DFT results

Cs4Cd2PbSn [Amm2] / DFT-HSE06 / theoretical least direct gap: 0.62 eV / theoretical band gap with spin-orbit coupling: 0.62 eV / theoretical least direct gap with spin-orbit coupling: 0.62 eV
NiGeTeO6 [P-31c] / r2SCAN+U / theoretical least direct gap: 3.29 eV
Sr2CaAsN [P4/mmm] / DFT-HSE06 / theoretical least direct gap: 0.94 eV / theoretical band gap with spin-orbit coupling: 0.92 eV
AgIn2F7 (silver indium fluoride) [R-3m] / DFT-r2SCAN / theoretical least direct gap: 1.27 eV
Cs6Br5Cl [C2/m] / r2SCAN+rVV10 / theoretical least direct gap: 4.90 eV
CsSrAsCl6 [P312] / DFT-HSE06 / theoretical least direct gap: 4.61 eV / theoretical band gap with spin-orbit coupling: 4.43 eV / theoretical least direct gap with spin-orbit coupling: 4.51 eV
GeS2 [P42/nmc], no spin / r2SCAN+rVV10 / theoretical least direct gap: 1.73 eV
PbZrGeO5 [C2/c] / DFT-HSE06 / theoretical least direct gap: 4.51 eV / theoretical band gap with spin-orbit coupling: 4.04 eV / theoretical least direct gap with spin-orbit coupling: 4.23 eV
YTiSbO6 [P312] / DFT-HSE06 / theoretical least direct gap: 4.79 eV
ordered K0.5Na0.5CeS2 [Imma] / DFT-HSE06 / theoretical least direct gap: 2.52 eV
Na2MgTe2 [Ibam] / DFT-HSE06 / theoretical least direct gap: 2.96 eV / theoretical band gap with spin-orbit coupling: 2.74 eV / theoretical least direct gap with spin-orbit coupling: 2.74 eV
CdAsP [I2_12_12_1] / DFT-HSE06 / theoretical least direct gap: 1.76 eV
RbNb2PS10 [Pc] / DFT-HSE06 / theoretical least direct gap: 2.52 eV / theoretical band gap with spin-orbit coupling: 2.51 eV
NaCaLuH6 [P-6] / DFT-HSE06 / theoretical least direct gap: 4.79 eV / theoretical band gap with spin-orbit coupling: 4.19 eV
C32H40N2O4 [P1] / DFT-HSE06 / theoretical least direct gap: 3.85 eV / theoretical band gap with spin-orbit coupling: 3.85 eV
Co2ScSnO6 (cobalt scandium tin oxide) [R3] / DFT-HSE06 / theoretical least direct gap: 3.95 eV / theoretical band gap with spin-orbit coupling: 3.76 eV
C15H17NO3 [P2_1] / DFT-HSE06 / theoretical least direct gap: 5.31 eV / theoretical band gap with spin-orbit coupling: 5.31 eV
NASICON-type AgSn2(PO4)3 / DFT-HSE06 / theoretical least direct gap: 4.41 eV / theoretical band gap with spin-orbit coupling: 4.33 eV / theoretical least direct gap with spin-orbit coupling: 4.33 eV
C5H2Cl2N4 [P2_12_12_1] / DFT-HSE06 / theoretical least direct gap: 4.33 eV / theoretical band gap with spin-orbit coupling: 4.29 eV
RbTmP4O12 [P2_1/c] / DFT-r2SCAN (remark: 4f levels left out) / theoretical least direct gap: 6.45 eV
Na3H2I [Immm] / DFT-HSE06 / theoretical least direct gap: 4.98 eV / theoretical band gap with spin-orbit coupling: 4.60 eV / theoretical least direct gap with spin-orbit coupling: 4.97 eV
Ba3V2Se8 [R-3m] / r2SCAN+rVV10 / theoretical least direct gap: 1.17 eV
Tl5NbS4Cl2 [Amm2] / DFT-HSE06 / theoretical least direct gap: 2.58 eV / theoretical band gap with spin-orbit coupling: 2.18 eV / theoretical least direct gap with spin-orbit coupling: 2.50 eV
SrDy2Al2O7 [I4/mmm] / DFT-HSE06 (remark: 4f levels left out) / theoretical least direct gap: 5.96 eV
CsMgZnCl5 (cesium magnesium zinc chloride) [C2/c] / r2SCAN+rVV10 / theoretical least direct gap: 5.02 eV
LiZnCrF6 (lithium zinc chromium fluoride) [P-31c] / DFT-HSE06 / theoretical least direct gap: 5.71 eV
cubic Cs2CuSbCl6 / DFT-HSE06 / theoretical least direct gap: 2.83 eV / theoretical band gap with spin-orbit coupling: 1.62 eV / theoretical least direct gap with spin-orbit coupling: 2.63 eV; vs lab value: Cs2CuSbCl6 (double perovskite, Fm-3m): optical gap = 1.5 eV (film, 298 K, direct, UV-Vis Tauc plot)
Ca3ZnO4 (calcium zinc oxide) [P4/mmm] / DFT-HSE06 / theoretical least direct gap: 4.28 eV / theoretical band gap with spin-orbit coupling: 3.97 eV
Zn3As2 [P42/nmc], on the r2SCAN structure / HISS / theoretical least direct gap: 0.88 eV; vs lab value: Zn3As2 (I41/acd): band gap = 1.0 eV
FeO (iron(II) oxide) [Ama2] / r2SCAN+U / theoretical least direct gap: 0.83 eV
RbInPaCl6 (rubidium indium protactinium chloride) [P-31c] / DFT-HSE06 / theoretical least direct gap: 3.27 eV
C5H13N3O5 [P21] / r2SCAN+rVV10 / theoretical least direct gap: 4.07 eV